Calculated properties

Li5Nb5Rh5Tl2In3 (space group R3m) / HSE06 / calculated band gap: 1.2 eV
La<sub>2</sub>Au (space group R-3m, no. 166), constrained to the La<sub>2</sub>Rh lattice / HSE06 / calculated band gap: 0.0 eV
ZrPtNiZn (space group I-4m2, no. 119) / PBEsol / calculated band gap: 0.0 eV
SnSi2 (space group Imm2), on the lattice of GeSi2 / LDA (remark: doubtful: the gap is so narrow that the bands may be crossed or inverted) / calculated band gap: 0.0 eV
TlPbLaSi3O9 (space group P-1) / HSE06 / calculated band gap: 4.4 eV
Au<sub>4</sub>Ag<sub>2</sub>Cd<sub>3</sub> (space group C2/m, no. 12), -1.6% isotropic strain within the (010) plane / r2SCAN / calculated band gap: 0.0 eV
Sc<sub>4</sub>AsSe<sub>3</sub> (space group Cmmm, no. 65), +1% isotropic strain within the (001) plane / HSE06 / calculated band gap: 0.0 eV
SrY<sub>2</sub>O<sub>4</sub> (strontium yttrium oxide) (space group Fd-3m, no. 227) / LDA / calculated band gap: 3.8 eV [lab value: SrY2O4 (Pnma): band gap = 6.1 eV (vacuum-ultraviolet reflectance)]
Pb<sub>2</sub>HgS<sub>3</sub> (space group Cmcm, no. 63) / TPSSh / calculated band gap: 0.7 eV
Ni0.5Fe0.5MoO4 (space group P2/c), random alloy / HSE06 (remark: The cell didn't keep the structure that is given, since the atoms of one kind of site moved 0.09 Å together, so its values are those of a distorted form) / calculated band gap: 1.5 eV
Sr5PbP2 (space group I4/mcm) / HSE06 / calculated band gap: 0.0 eV
Sc<sub>5</sub>BTe<sub>4</sub> (space group I4/m, no. 87) / HSE06 / calculated band gap: 0.0 eV
Zn<sub>6</sub>STe<sub>5</sub> (space group P3m1, no. 156), +1.5% isotropic strain within the (10-10) plane / PBEsol / calculated band gap: 0.4 eV
Mg<sub>3</sub>BeH<sub>4</sub>F<sub>4</sub> (space group C2, no. 5) / HSE06 / calculated band gap: 6.7 eV
Fr<sub>2</sub>H<sub>6</sub>K<sub>3</sub>Rb (space group Cm) / r²SCAN+D3(BJ)-ATM+SOC / calculated band gap: 2.7 eV
TiGeO<sub>3</sub> (space group I4/m, no. 87) / GW (G0W0 from r²SCAN) / calculated band gap: 3.4 eV
RuGa<sub>2</sub> (space group Fddd, no. 70) / r2SCAN / calculated band gap: 0.3 eV [lab value: optical gap = 0.85 eV (300 K, direct)]
K<sub>2</sub>TlTaSe<sub>4</sub> (space group I-42m, no. 121) / B3PW91 / calculated band gap: 3.4 eV
CaAl<sub>2</sub>Se<sub>4</sub> (space group Cccm, no. 66) / r2SCAN / calculated band gap: 3.5 eV
CaMo<sub>2</sub>O<sub>4</sub> (space group I-4m2, no. 119) / HSE06 / calculated band gap: 2.2 eV
AgBC<sub>4</sub>N<sub>4</sub> (silver tetracyanoborate) (space group P-43m, no. 215), uniaxial [001] strain of -1% / HSE06 / calculated band gap: 6.0 eV
Tl<sub>2</sub>Fe(SeO<sub>3</sub>)<sub>2</sub> (space group C2/m, no. 12) / r²SCAN+U+rVV10 / calculated band gap: 1.4 eV
Ca<sub>3</sub>AsP (space group R3c, no. 161) / HSE06 / calculated band gap: 2.0 eV
Ra<sub>3</sub>MnO<sub>5</sub> (space group I4/mcm, no. 140) / HSE06 / calculated band gap: 2.7 eV